UAuSb2 [P4/nmm], +3% biaxial strain in the (001) plane, other dimensions held by r2SCAN meta-GGA → magnetic moment per atom 0.0 Bohr magnetons per atom; vs experimental value: unstrained UAuSb2 (P4/nmm): saturation moment per atom 0.2 μB (1.9 K, spontaneous magnetization)
NiAu2In3 [P3m1] by SevenNet-l3i5 (machine-learned potential) → mean atomic volume 22 Å3/atom